BaSb (P-6m2), at 300 kelvin
functional: r²SCAN+rVV10
cubic anharmonicity of the forces at classical thermal amplitudes as a percentage of the harmonic term: 23
four-phonon percentage of the total scattering rate of heat-carrying phonons: 7
wave-like tunneling share of κL in percent: 3

rock-salt MgS (Fm-3m), electrons
functional: PBEsol on HSE06 bands
DOS effective mass including valley degeneracy at 300 K: 0.73 m_e
300 K effective density of states of the band: 1.6 ×10¹⁹ per cm³
modeled Seebeck coefficient at a carrier concentration of 1 × 10¹⁸ cm⁻³ and 300 K: -400 μV/K
highest model-predicted power factor (PF) at 300 K: 11 μW/(cm K²)
ε∞: 4.90
total dielectric constant (electronic + ionic): 15.0

ordered CdGe0.5Si0.5P2 (I-4), Ge-on-Cd antisite defect (Ge_Cd), Wyckoff site 2a, x = 0, y = 0, z = 0
functional: HSE06
E(+2/+1) - E_VBM: 0.94 eV
E_CBM - E(+2/+1): 1.15 eV
E(+1/0) - E_VBM: 1.18 eV
donor ionization energy (+1/0): 0.91 eV

NaInS2 (R-3m)
functional: r2SCAN
bulk modulus K: 53 GPa

Ba3GeO (Imma)
functional: HSE06
calculated lowest direct bandgap: 0.313 eV
directionally averaged hole effective mass (harmonic mean): 0.171 m_e
observed: Ba3GeO (Pnma): optical gap = 0.58 eV (at an unstated temperature, by diffuse reflectance, on a polycrystal)

LiNpSeS (R3m)
functional: r2SCAN
EFG tensor eigenvalue Vzz for Li: 0.025 ×10²¹ V/m²
ηQ(Li): 0.18
abs(CQ) for Li: 0.024 MHz
frequency of the uppermost Li NQR line: 0.012 MHz
EFG tensor eigenvalue Vzz for Se: -0.66 ×10²¹ V/m²
ηQ(Se): 0.02

bismuth ferrite (R3m)
functional: r²SCAN+U
dω_max/dP: 6.1 cm-1/GPa
mode Grüneisen parameter γ of the highest optical phonon: 1.00
lowest mode Grüneisen constant from 50 cm-1 upwards: -0.9
bulk modulus: 101 GPa
observed: BiFeO3 (R3c): bulk modulus = 100 GPa (powder, synchrotron XRD in a diamond anvil cell at room temperature)

3R-LaCuO2, Mg on the La site (Mg_La), in the growth regime where the defect forms most readily
functional: r²SCAN with HSE06 band edges
remark: further charges may be stable
charge-state 0 formation energy (EF at the VB maximum): 2.46 eV
charge-state -1 formation energy (EF at the VB maximum): 3.38 eV

sodium tungstate (Fd-3m)
functional: DD-RSH-CAM with spin-orbit coupling
calculated DD-RSH-CAM minimum direct gap minus fundamental gap: 0.00 eV

Cr5Te4Se4 (C2/m)
functional: r2SCAN
Drude plasma energy ħΩ_p: 2.00 eV
√⟨v_F²⟩: 3.12 ×10⁵ m/s
ρ0 × λ: 42.8 ×10⁻¹⁶ Ω m²
ħω_p,min: 1.83 eV
largest principal plasma frequency: 2.19 eV
product of bulk resistivity and mean free path (ρ0λ) along the optimal axis: 37.9 ×10⁻¹⁶ Ω m²

CdGaAsS (R3m)
functional: r²SCAN+rVV10
shear modulus of elasticity: 30 GPa
tensile modulus: 80 GPa

Mg2In2Se4S (P-3m1)
functional: r²SCAN+rVV10
VBM-referenced center of mass of the occupied S 3p partial DOS: -2.03 eV

TiNb3Mo4 (Pmmm)
functional: r2SCAN
color coordinate L*: 79
CIE 1976 a* coordinate: 2
b* value: 0.00
chroma in the CIE L*a*b* colour space: 2

YHfN2 (R-3m), (11-20) surface, 6.5 Å film
functional: r²SCAN+SOC
work function Φ: 3.14 eV

ZrNbC (P3m1), 1 + 1 superlattice
functional: PBEsol
E_form: -0.57 eV/atom

lead telluride (P63/mmc)
functional: HSE06 + spin-orbit coupling
intrinsic σ/τ along the a axis at 300 K: 6.1 ×10¹⁸ per Ω m s
intrinsic σ/τ along the a axis at 600 K: 9.4 ×10¹⁸ per Ω m s
intrinsic σ/τ along the a axis at 900 K: 14 ×10¹⁸ per Ω m s
intrinsic c-axis conductivity normalised by the relaxation time τ at 300 K: 16 ×10¹⁸ per Ω m s
intrinsic c-axis conductivity normalised by the relaxation time τ at 600 K: 25 ×10¹⁸ per Ω m s
intrinsic c-axis conductivity normalised by the relaxation time τ at 900 K: 36 ×10¹⁸ per Ω m s